We ran r2SCAN+U on Cu3NiO6 in R3, rhombohedral and found that its density ρ is 6.15 g/cm3 and its density of states at the Fermi energy is 0.274 per eV per atom.
We ran r2SCAN+rVV10 on C16H16BrF3O2 in P21, monoclinic and found that its zz component of the Br electric-field-gradient tensor in its principal axis system is 73.8 ×10²¹ V/m², its electric field gradient asymmetry η at the bromine nucleus is 0.13, its magnitude of the Br quadrupole coupling constant is 551 MHz and its highest NQR transition frequency for Br is 276 MHz.
We ran DFT-r2SCAN on Y3NS2 in Immm, orthorhombic and found that its ε′(633 nm) is -2.7 and its imaginary part of the dielectric constant at a wavelength of 633 nm is 3.0.
When CaAg3Ge in P4mm is calculated with DFT-PBEsol, the V/N is 20.4 Å³ per atom.
When ZrGa2 in Cmmm, orthorhombic is calculated with PET-OMat-S (machine-learned potential), the V/N is 18.1 Å³ per atom. Experiment gives it a volume of 17.69 Å³/atom (diffraction).
We ran r2SCAN+rVV10 on Y6SiTe7 in P-1, triclinic and found that its rigidity modulus is 29 GPa and its modulus of elasticity is 71 GPa.
We ran DFT-HSE06 on TiPdNi2Ge2 in P4mm and found that its stiffness matrix element C13 is 120.7 GPa, its stiffness matrix element C33 is 262.1 GPa, its stiffness matrix element C44 is 32.10 GPa, its largest atomic spin magnetic moment is 0.769 μB, its ν (Hill average) is 0.353 and its longitudinal acoustic velocity (polycrystalline average) is 5.181 km s⁻¹.
When CdZnMnTe3 in Imm2 is calculated with r2SCAN+rVV10, the Te 5s PDOS per atom integrated over occupied states is 1.9, the occupied Te 5s band centre relative to the VBM is -10.83 eV, the Te 5p PDOS per atom integrated over occupied states is 5.0 and the occupied Te 5p band centre relative to the VBM is -2.11 eV.
When the Se self-interstitial in Rb2AgAs3Se6 in P21/c, monoclinic (in the growth limit that most favours this defect) is calculated with r2SCAN+rVV10 with HSE06 band edges (remark: further charges may be stable), the formation energy in the 0 charge state with the Fermi level at the valence band maximum is 0.81 eV, the formation energy in the -1 charge state with the Fermi level at the valence band maximum is 2.18 eV and the formation energy in the -2 charge state with the Fermi level at the valence band maximum is 3.47 eV.
When ScPuI6 in C2/m, monoclinic is calculated with r2SCAN+rVV10, the electron effective mass m* is 42.00 mₑ.
We ran B1WC on Bi2Sb2STe5 in P2/m and found that its calculated minimum direct energy gap is 0.627 eV.
We ran DFT-r2SCAN on La2Mg4IrAu in Amm2 and found that its V/N is 23.8 Å³ per atom.
When Mn2Co4AlGe in R-3m, rhombohedral is calculated with DFT-r2SCAN, the minimum cobalt–germanium bond distance d_min is 2.44 Å, the minimum manganese–cobalt bond distance d_min is 2.44 Å and the minimum cobalt–aluminum bond distance d_min is 2.46 Å.
When Au2Al2SeS3 in Cm, monoclinic (at the lattice parameters of Au2Ga2SeS3) is calculated with DFT-HSE06, the calculated minimum direct energy gap is 3.299 eV.
We ran DFT-r2SCAN on BaInIrO6 in P312, trigonal and found that its Ir 5d PDOS per atom integrated over occupied states is 5.8, its centroid of the occupied Ir 5d PDOS (EF = 0) is -5.57 eV, its O 2p PDOS per atom integrated over occupied states is 4.9 and its centroid of the occupied O 2p PDOS (EF = 0) is -2.75 eV.
We ran DFT-r2SCAN on a neutral Ir vacancy defect (site 3 of 4) in ZrTa3Ir4Si4 in Pm, monoclinic (24 atoms/cell) and found that its mean outward NN displacement Δr around the defect is -0.133 Å and its largest host-atom relaxation distance is 0.145 Å.